Task: estimate the r²SCAN+rVV10 result for YAuGa (C2/m).
Answer: ΔH<sub>f</sub> -0.90 eV/atom

Task: estimate the r²SCAN with HSE06 band edges result for the point defect Co<sub>Mg</sub> in MgAl<sub>2</sub>TiO<sub>6</sub> (R3).
Answer: PL FWHM (300 K, electron capture, initial charge +2) 0.59 eV

Task: estimate the r2SCAN result for CaMg2Zn6 (Immm).
Answer: real part ε<sub>1</sub> of the complex permittivity for 633 nm light -19 and imaginary dielectric function ε<sub>2</sub>(633 nm) 23

Q: What does r²SCAN+U give for Li<sub>6</sub>Co<sub>2</sub>O<sub>7</sub> (P-1)?
A: The mean atomic volume is 8.4 Å^3/atom.

Task: estimate the r2SCAN result for Mg<sub>2</sub>PbHg<sub>3</sub>Se<sub>3</sub>Te<sub>3</sub> (Cm).
Answer: hole effective mass m<sub>h</sub>* harmonically averaged over directions 0.260 m_0

Q: What does r2SCAN give for the (111) surface of Tb<sub>3</sub>Tl<sub>5</sub> (Cmcm) (Tb termination above Tb and 2 Tl)?
A: The surface relaxation Δz of the outer Tb atoms (relative to the slab center, outward positive) is -0.17 angstrom.

Task: estimate the r2SCAN result for MnPt<sub>2</sub>Ag (P4/mmm).
Answer: average net Bader charge per Mn atom 1.01 e, average net Bader charge per Pt atom -0.62 e and average net Bader charge per Ag atom 0.22 e

Task: estimate the LDA result for ordered Al<sub>0.625</sub>In<sub>0.375</sub>Sb<sub>0.5</sub>As<sub>0.5</sub> (Cm) (remark: doubtful: it includes the strain energy of another functional's geometry).
Answer: ΔH<sub>f</sub> -0.05 eV/atom

Task: estimate the r2SCAN result for ZnTl<sub>2</sub>SiP<sub>4</sub> (I-42m).
Answer: mean atomic volume 22.8 Å^3/atom

Task: estimate the r2SCAN result for CaNi<sub>2</sub>In<sub>5</sub> (Immm).
Answer: DOS(E<sub>F</sub>) 0.32 per eV per atom

Task: estimate the r²SCAN+rVV10 result for CaYAgTe<sub>3</sub> (C2/m).
Answer: effective mass of electrons 0.36 m_0

Q: What does r²SCAN+U give for Ca4FeO5 (C2/m)?
A: The rms displacement of Ca along the a axis at 298 K is 0.069 angstrom, the rms displacement of Ca along the b axis at 298 K is 0.071 angstrom, the root mean square atomic displacement (Ca, ∥ c, 298 K) is 0.069 angstrom, the rms displacement of Fe along the a axis at 298 K is 0.077 angstrom, the rms displacement of Fe along the b axis at 298 K is 0.092 angstrom and the root mean square atomic displacement (Fe, ∥ c, 298 K) is 0.076 angstrom.

Q: What does r2SCAN give for CaRh<sub>3</sub>Sn<sub>2</sub> (P6mm)?
A: The plasma energy is 4.95 eV, the RMS Fermi velocity is 6.12 ×10⁵ m/s, the ρλ is 13.2 ×10⁻¹⁶ Ω m², the lowest free-carrier plasma energy is 3.11 eV, the ħω_p (max) is 7.37 eV and the product of resistivity and electron mean free path along the most favourable axis is 6.36 ×10⁻¹⁶ Ω m².

Task: estimate the r2SCAN result for copper dialuminide (CuAl<sub>2</sub>) (I4/mmm).
Answer: plasma energy 10.07 eV, RMS Fermi velocity 12.8 ×10⁵ m/s, ρλ 6.43 ×10⁻¹⁶ Ω m², lowest free-carrier plasma energy 9.87 eV, ħω_p (max) 10.45 eV and product of resistivity and electron mean free path along the most favourable axis 5.84 ×10⁻¹⁶ Ω m²

Experiment gives Ta2O5 (Amm2) a band gap of 4.0 eV (powder, diffuse reflectance).
Q: What does evGW0@r²SCAN give for B-Ta2O5 (C2/c)?
A: The calculated direct gap E<sub>g</sub>,dir is 5.117 eV.

Task: estimate the r²SCAN with spin–orbit coupling result for Ca<sub>3</sub>GaSb<sub>3</sub> (Cmce).
Answer: r2SCAN band gap with spin-orbit coupling 0.00 eV

Q: What does r2SCAN give for Tm<sub>2</sub>Zn<sub>17</sub> (R-3m)?
A: The K<sub>0</sub> is 98 GPa.

Task: estimate the r²SCAN+rVV10 result for CsCaHgBr<sub>5</sub> (C2/c).
Answer: formation energy relative to the convex hull 48 meV/atom, cohesive energy of the solid 2.96 eV/atom, D<sub>calc</sub> 4.35 g cm⁻³ and formation enthalpy with spin-orbit coupling -1.563 eV/atom

Task: estimate the r2SCAN result for Sr<sub>2</sub>LaSbO<sub>6</sub> (Pn-3).
Answer: calculated energy gap 4.54 eV

Task: estimate the r²SCAN+rVV10 result for amorphous Al<sub>2</sub>O<sub>3</sub>-Bi<sub>2</sub>O<sub>3</sub> (50 mol% Bi<sub>2</sub>O<sub>3</sub>, balance Al<sub>2</sub>O<sub>3</sub>) (remark: a learned potential made the glass).
Answer: specific heat capacity in the harmonic approximation at 500 K 0.388 kJ/(kg K) and specific heat capacity in the harmonic approximation at 600 K 0.402 kJ/(kg K)

Q: What does optB86b-vdW give for Ag4TiGeS6 (Cm) (at 8 GPa)?
A: The calculated energy gap is 0.00 eV.

Q: What does MS2 give for RbKCuAs (P2<sub>1</sub>/m)?
A: The calculated direct gap E<sub>g</sub>,dir is 1.325 eV.

Q: What does r2SCAN give for Ca<sub>2</sub>MgPd (P4/mmm)?
A: The mean atomic volume is 26.3 Å^3/atom.

Q: What does r²SCAN+rVV10 give for the orthorhombic SrHfO<sub>3</sub>(010)/cubic BaSnO<sub>3</sub>(100) interface?
A: The work per unit area to separate the interface into two free surfaces is 3.12 J/m2, the shortest interatomic distance across the interface is 2.02 angstrom and the interface dipole is -1.46 eV.

Q: What does HSE06 give for the (N<sub>i</sub>–N<sub>i</sub>) defect complex in 4H-silicon carbide (P6<sub>3</sub>mc)?
A: The μ<sub>spin</sub>(q = 0) is 0 Bohr magnetons and the μ<sub>spin</sub>(q = -2) is 0 Bohr magnetons.

Q: What does HSE06 give for Li<sub>8</sub>CuN<sub>3</sub> (C2/m)?
A: The calculated energy gap is 1.40 eV.

Q: What does r2SCAN give for the (100) surface of Ba2ZnTeO6 (Fm-3m) (ending in half a plane of Ba over O, from the bulk band edges)?
A: The surface electron affinity χ is 2.73 eV.

Q: What does r²SCAN with spin–orbit coupling give for conduction-band electrons in lithium hexathiohypodiphosphate (Li<sub>4</sub>P<sub>2</sub>S<sub>6</sub>) (P-3m1)?
A: The peak τ-scaled power factor σS²/τ at room temperature is 15 ×10¹⁰ W/(m K² s), the peak τ-scaled power factor σS²/τ at 600 K is 38 ×10¹⁰ W/(m K² s) and the peak τ-scaled power factor σS²/τ at 900 K is 53 ×10¹⁰ W/(m K² s).

Task: estimate the r²SCAN with HSE06 band edges result for interstitial O in beta-TaON (P21/c).
Answer: charge-state transition level (3+/4+) referenced to the VBM 0.67 eV, charge-state transition level (3+/4+) under the CBM 2.45 eV, charge-state transition level (2+/3+) referenced to the VBM 0.83 eV and charge-state transition level (2+/3+) under the CBM 2.29 eV

Q: What does r2SCAN give for Gd3WO6(BO3) (P63) (at 600 K)?
A: The lattice thermal conductivity κ<sub>L</sub> is 1.6 W/(m·K), the lattice thermal conductivity κ<sub>pure</sub> of isotopically pure material is 1.7 W/(m·K), the phonon thermal conductivity for a grain size of 100 nm is 1.5 W/(m·K), the thermal diffusivity due to phonons is 0.54 mm²/s, the C<sub>V</sub> per unit volume is 3.05 MJ/(m³ K) and the heat-capacity-weighted relative anharmonic linewidth (% of phonon frequency) is 5.6.

Q: What does r2SCAN give for AgCrHfS<sub>4</sub> (Imma) (T = 600 K)?
A: The cubic-to-harmonic force ratio in percent at classical thermal displacements is 27, the four-phonon percentage of the total scattering rate of heat-carrying phonons is 17 and the off-diagonal contribution to lattice thermal conductivity in percent is 14.

Q: What does r²SCAN+rVV10 with HSE06 band edges give for TiN(001) on Y2Si2O7(110) (thortveitite structure)?
A: The Schottky barrier Φ<sub>n</sub> is 1.82 eV.